Calculated properties

* Cu2PuCl8 (space group P-1): r2SCAN+U+rVV10 average Bader volume of Cu 11.1 Å^3, average Bader volume of Pu 17.9 Å^3, average Bader volume of Cl 28.9 Å^3
* Mg2ZnS3 (space group Cc, No. 9), S on the Zn site (SZn): r2SCAN with HSE06 band edges double acceptor level (-/2-) above Ev 2.51 eV, double acceptor level (-/2-) below Ec 1.59 eV
* LaScGeO5 (space group C2/c, No. 15): r2SCAN average volume per atom 13.5 Å^3/atom
* double perovskite barium iron molybdate (space group Fm-3m, No. 225): HSE06 (remark: doubtful) magnetic moment per atom 0.40 μB/atom; vs lab value: saturation moment per atom = 0.36 μB (powder, SQUID magnetometry)